Crystal & Space group & Method & Result & expt. \\
\hline
HfNbCN & R3m, no. 160 & r²SCAN & energy above the convex hull 51 meV/atom; atomisation energy per atom 7.54 eV atom⁻¹; density of states at the Fermi level 0.33 per eV per atom; γ$_{bare}$ 3.16 mJ/(mol K²); theoretical density 10.72 g/cm³; heat of formation with spin-orbit effects included -1.238 eV atom⁻¹ & - \\
Ba$_{3}$Pd$_{2}$P$_{3}$ & Cmcm, no. 63 & r2SCAN+rVV10 & energy above the convex hull 65 meV/atom; atomisation energy per atom 4.36 eV atom⁻¹; density of states at the Fermi level 0.27 per eV per atom; γ$_{bare}$ 5.12 mJ/(mol K²); theoretical density 5.95 g/cm³ & - \\
LuOs3B2 & P6/mmm & r²SCAN & energy above the convex hull 89 meV/atom; atomisation energy per atom 7.21 eV atom⁻¹; density of states at the Fermi level 0.45 per eV per atom; γ$_{bare}$ 6.36 mJ/(mol K²); theoretical density 16.2 g/cm³; heat of formation with spin-orbit effects included -0.367 eV atom⁻¹ & Sommerfeld coefficient 14.28 mJ/(mol K²) (from 2 to 10 K, from the heat capacity, on a polycrystal) \\
ScMnPt$_{2}$ & I4/mmm, no. 139 & r²SCAN & energy above the convex hull 35 meV/atom; atomisation energy per atom 5.67 eV atom⁻¹; density of states at the Fermi level 0.32 per eV per atom; γ$_{bare}$ 3.00 mJ/(mol K²); theoretical density 12.62 g/cm³; heat of formation with spin-orbit effects included -0.989 eV atom⁻¹ & - \\
Nb$_{2}$NiPt$_{9}$ & P4/mmm, no. 123 & r²SCAN & energy above the convex hull 12 meV/atom; atomisation energy per atom 6.24 eV atom⁻¹; density of states at the Fermi level 0.49 per eV per atom; γ$_{bare}$ 13.8 mJ/(mol K²); theoretical density 18.14 g/cm³; heat of formation with spin-orbit effects included -0.501 eV atom⁻¹ & - \\
Pd$_{3}$Pt$_{2}$In & P2$_{1}$/m, no. 11 & r²SCAN & energy above the convex hull 23 meV/atom; atomisation energy per atom 4.67 eV atom⁻¹; density of states at the Fermi level 0.79 per eV per atom; γ$_{bare}$ 11.10 mJ/(mol K²); theoretical density 14.52 g/cm³; heat of formation with spin-orbit effects included -0.313 eV atom⁻¹ & - \\
FeNi$_{14}$Pd & Amm2, no. 38 & r²SCAN & energy above the convex hull 51 meV/atom; atomisation energy per atom 4.61 eV atom⁻¹; density of states at the Fermi level 1.06 per eV per atom; γ$_{bare}$ 39.8 mJ/(mol K²); theoretical density 9.31 g/cm³ & - \\
Ti$_{5}$Mn$_{4}$Pd & P4/mmm, no. 123 & r²SCAN & energy above the convex hull 0.0 meV/atom; atomisation energy per atom 4.29 eV atom⁻¹; density of states at the Fermi level 0.48 per eV per atom; γ$_{bare}$ 11.2 mJ/(mol K²); theoretical density 6.77 g/cm³ & - \\
BaPdO$_{2}$ & P4/mmm, no. 123 & r²SCAN & energy above the convex hull 66 meV/atom; atomisation energy per atom 4.71 eV atom⁻¹; density of states at the Fermi level 0.38 per eV per atom; γ$_{bare}$ 3.60 mJ/(mol K²); theoretical density 7.20 g/cm³ & - \\
Fe$_{9}$ZnSi$_{2}$ & I4/mmm, no. 139 & r²SCAN & energy above the convex hull 36 meV/atom; atomisation energy per atom 4.52 eV atom⁻¹; density of states at the Fermi level 0.58 per eV per atom; γ$_{bare}$ 16.6 mJ/(mol K²); theoretical density 7.48 g/cm³ & - \\
Y3MnPt12 & P4/mmm & r²SCAN & energy above the convex hull 16 meV/atom; atomisation energy per atom 6.14 eV atom⁻¹; density of states at the Fermi level 0.80 per eV per atom; γ$_{bare}$ 30.2 mJ/(mol K²); theoretical density 16.59 g/cm³; heat of formation with spin-orbit effects included -0.864 eV atom⁻¹ & - \\
MgRu$_{2}$Sn & Fm$\bar{3}$m, no. 225 & r²SCAN & energy above the convex hull 41 meV/atom; atomisation energy per atom 4.51 eV atom⁻¹; density of states at the Fermi level 0.84 per eV per atom; γ$_{bare}$ 7.92 mJ/(mol K²); theoretical density 9.22 g/cm³; heat of formation with spin-orbit effects included -0.118 eV atom⁻¹ & - \\
AuGeS & Pmn2$_{1}$, no. 31 & r²SCAN & energy above the convex hull 69 meV/atom; atomisation energy per atom 3.55 eV atom⁻¹; density of states at the Fermi level 0.37 per eV per atom; γ$_{bare}$ 2.64 mJ/(mol K²); theoretical density 8.26 g/cm³; heat of formation with spin-orbit effects included -0.141 eV atom⁻¹ & - \\
YSc$_{3}$P$_{4}$ & Cmmm, no. 65 & r²SCAN & energy above the convex hull 24 meV/atom; atomisation energy per atom 5.43 eV atom⁻¹; density of states at the Fermi level 0.10 per eV per atom; γ$_{bare}$ 1.84 mJ/(mol K²); theoretical density 3.64 g/cm³ & - \\
TiVCu$_{4}$Zn$_{2}$ & P4/mmm, no. 123 & r²SCAN & energy above the convex hull 54 meV/atom; atomisation energy per atom 3.56 eV atom⁻¹; density of states at the Fermi level 0.44 per eV per atom; γ$_{bare}$ 8.24 mJ/(mol K²); theoretical density 7.81 g/cm³ & - \\
Ni$_{5}$Te & P$\bar{6}$2m, no. 189 & r²SCAN & energy above the convex hull 152 meV/atom; atomisation energy per atom 4.17 eV atom⁻¹; density of states at the Fermi level 0.92 per eV per atom; γ$_{bare}$ 13.02 mJ/(mol K²); theoretical density 9.78 g/cm³; heat of formation with spin-orbit effects included 0.091 eV atom⁻¹ & - \\
Ba$_{8}$Sb$_{5}$S & I$\bar{4}$, no. 82 & r2SCAN+rVV10 & energy above the convex hull 33 meV/atom; atomisation energy per atom 3.93 eV atom⁻¹; density of states at the Fermi level 0.67 per eV per atom; γ$_{bare}$ 22.1 mJ/(mol K²); theoretical density 5.25 g/cm³; heat of formation with spin-orbit effects included -1.450 eV atom⁻¹ & - \\
ReGe2 & C2/m & r²SCAN & energy above the convex hull 34 meV/atom; atomisation energy per atom 5.07 eV atom⁻¹; density of states at the Fermi level 0.38 per eV per atom; γ$_{bare}$ 2.70 mJ/(mol K²); theoretical density 11.4 g/cm³; heat of formation with spin-orbit effects included 0.055 eV atom⁻¹ & ReGe2 (phase not stated): formation enthalpy -8.37 kJ/mol (vapor-tension measurements) \\
Ca$_{2}$MgIr$_{4}$P$_{3}$ & P$\bar{4}$m2, no. 115 & r²SCAN & energy above the convex hull 81 meV/atom; atomisation energy per atom 5.31 eV atom⁻¹; density of states at the Fermi level 0.33 per eV per atom; γ$_{bare}$ 7.8 mJ/(mol K²); theoretical density 9.72 g/cm³; heat of formation with spin-orbit effects included -0.833 eV atom⁻¹ & - \\
Ba$_{5}$Mg$_{4}$Ag & P4/mmm, no. 123 & r²SCAN & energy above the convex hull 32 meV/atom; atomisation energy per atom 2.07 eV atom⁻¹; density of states at the Fermi level 0.90 per eV per atom; γ$_{bare}$ 21.1 mJ/(mol K²); theoretical density 3.68 g/cm³ & - \\
Cr$_{5}$Se$_{8}$ & P$\bar{3}$m1, no. 164 & r²SCAN & energy above the convex hull 23 meV/atom; atomisation energy per atom 3.68 eV atom⁻¹; density of states at the Fermi level 0.28 per eV per atom; γ$_{bare}$ 8.7 mJ/(mol K²); theoretical density 5.62 g/cm³ & - \\
CrGa2Sb2 & Ibam & r²SCAN & energy above the convex hull 117 meV/atom; atomisation energy per atom 2.93 eV atom⁻¹; density of states at the Fermi level 0.10 per eV per atom; γ$_{bare}$ 1.15 mJ/(mol K²); theoretical density 6.96 g/cm³; heat of formation with spin-orbit effects included -0.077 eV atom⁻¹ & - \\
Ba$_{2}$FeRhO$_{6}$ & Fm$\bar{3}$m, no. 225 & r2SCAN+U & energy above the convex hull 9 meV/atom; density of states at the Fermi level 0.29 per eV per atom; γ$_{bare}$ 6.7 mJ/(mol K²); theoretical density 6.82 g/cm³ & - \\
Ca2GaN & P21/m & r²SCAN & energy above the convex hull 101 meV/atom; atomisation energy per atom 3.67 eV atom⁻¹; density of states at the Fermi level 0.33 per eV per atom; γ$_{bare}$ 3.12 mJ/(mol K²); theoretical density 3.09 g/cm³ & - \\